Calculated properties

Crystal & Space group & lab value & Theory & Molar heat capacity at constant volume at 50 K [J/(mol K)] & Molar heat capacity at constant volume at 100 K [J/(mol K)] & Molar heat capacity at constant volume at 200 K [J/(mol K)] & Molar heat capacity at constant volume at 298 K [J/(mol K)] & Molar heat capacity at constant volume at 600 K [J/(mol K)] & Molar heat capacity at constant volume at 1000 K [J/(mol K)] \\
\hline
CuGa3As2Te2 & P-4m2 & - & r2SCAN+rVV10 & 65.6 & 130.4 & 176.8 & 188.8 & 196.8 & 198.4 \\
Hf₅GaSb₃ & P6₃/mcm & - & r2SCAN meta-GGA & 86.4 & 164.7 & 206.1 & 216.0 & 222.3 & 224.1 \\
KB₃H₈ & P2₁/m & - & r2SCAN meta-GGA & 34 & 62 & 91 & 119 & 187 & 236 \\
KTeOF₃ & P4₂/n & - & r2SCAN meta-GGA & 37.8 & 74.4 & 111.6 & 128.4 & 143.4 & 147.0 \\
Mn5Si3-type Zr5Si3 & P63/mcm & - & r2SCAN meta-GGA & 34.4 & 101.6 & 161.6 & 180.8 & 194.4 & 197.6 \\
Ba₇Cl₂F₁₂ & P-6 & - & r2SCAN meta-GGA & 149 & 323 & 454 & 489 & 514 & 521 \\
Ca₃Mn(SO₄)₂(OH)₆·3H₂O & P6₃/mmc & - & r2SCAN+U & 74 & 200 & 378 & 490 & 658 & 738 \\
Sr2EuRuO6 & P21/c & - & r2SCAN meta-GGA & 42 & 102 & 173 & 206 & 237 & 245 \\
BaHI & P4/nmm & - & r2SCAN+rVV10 & 33.3 & 44.7 & 51.9 & 58.5 & 69.0 & 72.6 \\
La₂BiCuS₅ & Pnma & - & r2SCAN meta-GGA & 73.8 & 144.0 & 196.2 & 210.6 & 221.4 & 223.2 \\
Ba(ClO3)2 & Fdd2 & - & r2SCAN meta-GGA & 61.2 & 101.7 & 136.8 & 162.0 & 199.8 & 214.2 \\
Rb₂SnCl₆ & Fm-3m & - & r2SCAN+rVV10 & 99.9 & 158.4 & 200.7 & 213.3 & 221.4 & 223.2 \\
SrCu₂Ge₂ & I4/mmm & - & r2SCAN meta-GGA & 43.5 & 89.0 & 114.0 & 119.5 & 123.5 & 124.0 \\
LiBeBO3 & P-1 & - & r2SCAN meta-GGA & 4.8 & 21.0 & 57.0 & 83.4 & 123.0 & 138.6 \\
LaRhSi₂ & Cmcm & - & r2SCAN meta-GGA & 26.0 & 56.8 & 83.6 & 92.0 & 97.6 & 99.2 \\
Al₅Sb₃Te₃ & Pmm2 & - & r2SCAN+rVV10 & 96 & 161 & 229 & 251 & 268 & 272 \\
BaCu₂SnSe₄ & Ama2 & - & r2SCAN+rVV10 & 87.2 & 149.6 & 184.0 & 192.0 & 197.6 & 199.2 \\
CsUO₃Cl & P2₁/m & - & r2SCAN meta-GGA & 49.2 & 83.4 & 113.4 & 126.6 & 142.2 & 146.4 \\
Na₄FePtO₆ & C2 & - & r2SCAN+U & 28 & 96 & 198 & 244 & 283 & 294 \\
marcasite-type RuTe₂ & Pnnm & RuTe2 (Pa-3): heat capacity = 72.42 J/(mol K) (powder, 298.15 K, adiabatic calorimetry) & r2SCAN meta-GGA & 18.9 & 47.7 & 66.3 & 70.8 & 73.8 & 74.4 \\
MgZrSe₃ & P2₁/m & - & r2SCAN+rVV10 & 39.0 & 82.0 & 110.5 & 118.0 & 123.0 & 124.0 \\
BrCl & Cmcm & - & r2SCAN+rVV10 & 21.8 & 35.6 & 45.0 & 47.6 & 49.2 & 49.6 \\
Ba₂HfTiO₆ & P4mm & - & r2SCAN meta-GGA & 40 & 99 & 171 & 204 & 236 & 244 \\
Cu₂Al₂SeS₃ & C2 & - & r2SCAN meta-GGA & 45.6 & 96.8 & 153.6 & 175.2 & 192.8 & 196.8 \\
UB₂O₆ & C2/c & - & r2SCAN+rVV10 & 28.8 & 65.7 & 109.8 & 138.6 & 185.4 & 207.9 \\
C8H24Cl4N2Pb & Cmc21 & - & r2SCAN+rVV10 & 136 & 226 & 304 & 367 & 558 & 718 \\
NbCrSi & P-62m & - & r2SCAN meta-GGA & 9.0 & 31.5 & 56.1 & 65.1 & 72.3 & 73.8 \\
chalcopyrite MgSiN₂ & - & MgSiN2 (Pna21): heat capacity = 61.72 J/(mol K) (polycrystal, 300 K, adiabatic calorimetry) & r2SCAN meta-GGA & 2.4 & 13.6 & 40.4 & 60.0 & 86.0 & 94.4 \\
Li₂PtF₆ & P4₂/mnm & - & r2SCAN meta-GGA & 28.8 & 76.5 & 146.7 & 180.0 & 211.5 & 219.6 \\
KLiS & P4/nmm & - & r2SCAN meta-GGA & 16.2 & 39.6 & 60.6 & 67.8 & 72.9 & 74.1 \\
TaAs₂ & C2/m & - & r2SCAN meta-GGA & 15.3 & 44.1 & 64.5 & 69.9 & 73.5 & 74.4 \\
Sr2GaAlSe5 & Cmc21 & - & r2SCAN+rVV10 & 82.8 & 154.8 & 200.7 & 213.3 & 221.4 & 223.2 \\